DFT results

BaAl2SiSn (P3m1) / N12 / N(E) within ~0.2 eV of EF: 0.300 states/eV per atom
I41md TaAs(001) on Im-3m Ta(110) / r2SCAN+rVV10 / smallest cross-interface atomic separation: 2.62 Å
caesium silver indium chloride double perovskite (Fm-3m) / HSEsol / a-axis lattice constant: 10.398 Å [observed: a = 10.481 Å (cubic double perovskite (elpasolite), powder XRD)]
ZrVMo (Imma) / DFT-r2SCAN / net magnetization: 0.00 μ_B/atom
Ba3Sr9Al4O16F4 (P422) / DFT-r2SCAN / one-dimensional r.m.s. amplitude of vibration of barium atoms at 298 K: 0.081 Å / one-dimensional r.m.s. amplitude of vibration of strontium atoms at 298 K: 0.079 Å / one-dimensional r.m.s. amplitude of vibration of aluminum atoms at 298 K: 0.066 Å / one-dimensional r.m.s. amplitude of vibration of oxygen atoms at 298 K: 0.094 Å / one-dimensional r.m.s. amplitude of vibration of fluorine atoms at 298 K: 0.096 Å
Ba3In2O6 (I4/mmm), indium interstitial / DD-RSH-CAM (remark: further charges may be stable) / (3+/2+) defect level above the top of the valence band: 3.01 eV / (3+/2+) defect level below the bottom of the conduction band: 0.09 eV / (2+/+) defect level above the top of the valence band: 3.06 eV / (2+/+) defect level below the bottom of the conduction band: 0.04 eV / (+/0) defect level above the top of the valence band: 3.09 eV / (+/0) defect level below the bottom of the conduction band: 0.01 eV
NaMnP2O7 (P2_1) / r2SCAN+U / number of electrons in occupied 3d states per Mn atom: 4.8 / manganese 3d band centre (filled states only, valence band top at zero): -3.61 eV / number of electrons in occupied 3p states per P atom: 1.1 / phosphorus 3p band centre (filled states only, valence band top at zero): -5.91 eV / number of electrons in occupied 2p states per O atom: 5.1 / oxygen 2p band centre (filled states only, valence band top at zero): -3.59 eV
MnFe2Co (I4/mmm) / DFT-r2SCAN / G: 85 GPa / modulus of elasticity in tension: 216 GPa
La2RuCu3Ge4 (P-4m2) / DFT-r2SCAN / g(EF): 0.44 per eV per atom
TiAl3-type VPd3(100) surface, 3.8 Å film / PET-OMat-S (machine-learned potential) (remark: not the ground state) / surface energy: 1.71 J/m2
chalcopyrite CdGeAs2 (I-42d), -3% uniaxial strain along [110] / DFT-r2SCAN / average lateral strain: 0.892 %
alpha-Li2MnSnS4 / DFT-r2SCAN / Weiss constant θ: -35 K
SrTaIr2Al (I-4m2) / DFT-r2SCAN / PDOS(EF) of strontium 4d orbitals per eV per atom of Sr: 0.43 / PDOS(EF) of tantalum 5d orbitals per eV per atom of Ta: 0.90 / PDOS(EF) of iridium 5d orbitals per eV per atom of Ir: 0.39 / PDOS(EF) of aluminum 3p orbitals per eV per atom of Al: 0.54
Ca2Ir2In3 (C2/m) / DFT-r2SCAN / reflectance at 450 nm: 46 % / reflectance at 550 nm: 46 % / reflectance at 633 nm: 52 % / reflectance at 650 nm: 53 %
Pd6In2B (P4/mmm) / DFT-r2SCAN / interband imaginary permittivity ε″ at 0.5 eV: 41 / interband imaginary permittivity ε″ at 0.75 eV: 49 / interband imaginary permittivity ε″ at 1 eV: 62 / interband imaginary permittivity ε″ at 1.25 eV: 44 / interband imaginary permittivity ε″ at 1.5 eV: 34 / interband imaginary permittivity ε″ at 2 eV: 16
RbPb2VCl8 (P2/m) / r2SCAN+U+rVV10 / distance to the convex hull: 105 meV/atom / ρ: 3.92 g/cm3 / ΔEf with SOC: -1.439 eV atom⁻¹
InHfF5 (Immm) / r2SCAN+rVV10 shifted to the HSE06 gap / n∞: 1.71 / electronic dielectric constant: 2.91 / real part of the complex refractive index at 589 nm: 1.74 / birefringence Δn at long wavelengths: 0.063 / optical birefringence at 589 nm: 0.064 / Abbe number Vd: 29
BaSnS2 (P2_1/c) / rVV10 / computed direct gap Eg^dir: 1.66 eV [observed: band gap 2.4 eV (monoclinic)]
CoPd7 (Fm-3m) / DFT-r2SCAN / net magnetization: 0.57 μ_B/atom
Ba2SiTe2S2 (P2_1/m) / r2SCAN+rVV10 / G: 17 GPa / modulus of elasticity in tension: 44 GPa
InGaS3 (P61), at 300 K / DFT-r2SCAN / phonon frequency at which cumulative κ_lat reaches 50% of the total: 26 1/cm / phonon frequency at which cumulative κ_lat reaches 90% of the total: 50 1/cm
Y2CoSn4 (Amm2) / DFT-r2SCAN / Co-projected spin moment magnitude from a calculation with spin-orbit coupling: 0.45 Bohr magnetons
RbHgAsSe3 (P2_1/m) / r2SCAN+rVV10 / distance to the convex hull: 43 meV/atom / cohesive energy (E_coh): 2.64 eV atom⁻¹ / ρ: 5.87 g/cm3 / ΔEf with SOC: -0.523 eV atom⁻¹
Ca3Si2O7 (tricalcium disilicate) (P2_1/c) / DFT-r2SCAN / mean atomic volume: 13.4 Å³ per atom [observed: volume 13.35 Å³/atom (diffraction)]